{"formula": "SmZn12 (I4/mmm, Z = 2, diffraction)", "source": "experimental", "unit cell volume [Å³]": 415.6}
{"formula": "CsC4O4N3H2 (P21/c, 56 atoms per cell, 298 K, diffraction)", "source": "experimental", "unit cell volume [Å³]": 723.6}
{"formula": "NaAu2 (Fd-3m, 24 atoms per cell, 298 K)", "source": "experimental", "unit cell volume [Å³]": 477.8}
{"formula": "Tl4PbTe3 (tetragonal, I4/mcm, 32 atoms per cell)", "source": "experimental", "unit cell volume [Å³]": 1021}